First-principles data

Compound, Symmetry, System, Theory, V/N [Å³/atom], expt.
Ni3Pd, I4/mmm, -, DFT-r2SCAN, 11.7, -
Al₂As₃Ga, "Immm, #71", -, PET-OMAD-S (machine-learned potential), 18.3, -
AsClSi, "R3m, #160", -, r2SCAN+rVV10, 24.6, -
Cu₃Rh, "Pm3̄m, #221", -, DFT-r2SCAN, 12.1, -
ottemannite (S₃Sn₂), -, -, PBEsol0, 23.3, volume 23.28 Å³/atom (diffraction)
Co₄NbTi₅, "P4/mmm, #123", P = 6 GPa, CHGNet 0.3.0 (machine-learned potential), 13.6, -
FeAl, Pm-3m, -, revPBE+D3, 11.4, volume 12.32 Å³/atom (diffraction)
In₂NSb, "R3m, #160", -, DFT-HSE06, 22.4, -